Q: What does r2SCAN+rVV10 give for Fr₂ThI₄Br₂ (No. 139)?
A: The average volume per atom is 45.1 Å³ per atom.

Task: estimate the GFN1-xTB (tight binding) result for diamond-cubic germanium ((001) biaxial strain, ε = +1.5%).
Answer: density of states within about 0.2 eV of the Fermi energy 0.029 states/eV per atom, strain energy Es 3.460 meV per atom and average in-plane stress (tensile positive) 1.459 GPa

Q: What does r2SCAN+D4 give for titanyl chloride (No. 44)?
A: The static relative permittivity is 13.2.

Q: What does PBEsol give for TiAl (P4/nmm) (2 + 2 superlattice)?
A: The bulk resistivity × MFP, c direction is 11.64 10⁻¹⁶ Ω m².

Q: What does r2SCAN give for EuNbO4 (C2/c)?
A: The mass density is 6.69 g/cm^3, the E_compound − E_competing phases is -91 meV per atom and the energy of cohesion is 6.49 eV/atom.

Task: estimate the r2SCAN result for ScAs2O4Cl (Amm2).
Answer: net magnetic moment μ 0.00 μ_B/atom

Q: What does r2SCAN+rVV10 give for N₂S₃O₂ (No. 4)?
A: The mass density is 2.18 g/cm^3, the E_compound − E_competing phases is 317 meV per atom and the energy of cohesion is 3.66 eV/atom.

Q: What does r2SCAN give for Ba2Mg2WSb2O12 (C2/m)?
A: The formation energy from the elements is -2.45 eV/atom.

Q: What does crystal optics for second-harmonic generation (r2SCAN's bands, shifted to HSE06's gap) give for lithium metasilicate (No. 36) (wavelength: 1064)?
A: The walk-off angle ρ for the best phase-matched direction at 1064 nm is 0.7 degrees, the birefringence (λ = 1064 nm) is 0.021 and the minimum phase-matchable second-harmonic wavelength λSH is 384 nm.

Task: estimate the r2SCAN result for HfW₄Re₃Os₂ (No. 123).
Answer: average volume per atom 15.6 Å³ per atom

Q: What does r2SCAN give for BaIn₈ (No. 123)?
A: The width of the energy window where the principal components of Re ε differ in sign is 0.00 eV, the chroma is 2, the lightness L* is 90, the a* is 1, the b* value is 0.00 and the minimum plasma frequency over polarization directions is 3.99 eV.

Q: What does r2SCAN give for Cs₂Ba₂Mg₃(CO₃)₆ (No. 148)?
A: The average volume per atom is 13.8 Å³ per atom.

Task: estimate the r2SCAN result for potassium chromite (No. 122).
Answer: formation energy from the elements -1.93 eV/atom

Task: estimate the DD-r2SCANH with spin-orbit coupling result for Ba2ZnO3 (Cmcm).
Answer: calculated band gap Eg 4.21 eV

Task: estimate the r2SCAN result for SrPb (Cmcm).
Answer: average volume per atom 36.5 Å³ per atom
Measurements on it find a volume of 35.66 Å³/atom (diffraction).

Task: estimate the HSE06@PBE result for ferroelectric sodium nitrite ((010)-plane biaxial strain: +1%, cell clamped out of plane).
Answer: calculated lowest direct bandgap 4.546 eV
When unstrained NaNO2 (Imm2) is measured, the optical gap is 3.14 eV (293.15 K, optical absorption edge).

Q: What does PBE give for Ca3LaBi3 (R3c)?
A: The mass density is 6.29 g/cm^3, the E_compound − E_competing phases is -28 meV per atom and the energy of cohesion is 3.45 eV/atom.

Task: estimate the r2SCAN+rVV10 result for CsAgHg₂I₆ (No. 4).
Answer: formation energy from the elements -0.60 eV/atom

Q: What does r2SCAN+rVV10 give for Mg₂NiSn (No. 216)?
A: The mass density is 5.49 g/cm^3, the energy of cohesion is 3.04 eV/atom and the Fermi-level density of states is 0.331 per eV per atom.

Task: estimate the PBEsol result for PtInSn (F-43m).
Answer: room-temperature resistivity 7.8 uOhm cm

Task: estimate the PBE0 result for Pb₃SnTi₂O₉ (No. 8) (uniaxial strain ∥ [010]: +1%) (remark: doubtful: the cell may not be fully relaxed).
Answer: calculated lowest direct bandgap 4.572 eV

Q: What does r2SCAN+rVV10 give for vacancy-ordered double perovskite rubidium hexabromoplatinate (No. 225)?
A: The net magnetic moment μ is 0.00 μ_B/atom.

Task: estimate the PET-MAD-S 1.6 (machine-learned potential) result for a nanosheet of ordered Sn₀.₅Ge₀.₅F₂ (No. 4) (layer number N = 1) (remark: doubtful: it includes the strain energy of another functional's geometry).
Answer: cleavage energy 0.17 J m-2

Q: What does DD-r2SCANH with spin-orbit coupling give for PbHClF₂ (No. 11)?
A: The calculated band gap Eg is 5.87 eV.